* cubic BAs (space group F-43m), +3.6% uniaxial strain along [111], other dimensions held: DFT-LDA strain energy 17.77 meV/atom, stress along the uniaxial loading direction (positive for tension) 11.52 GPa
* InGaN₂ (space group P-4m2, no. 115), biaxial ε∥ = +2%, (110) plane: HSE06@PBE calculated energy gap 1.1 eV [experiment: In0.5Ga0.5N (alloy, wurtzite, P63mc): band gap 1.75 eV (film, 295 K, optical absorption)]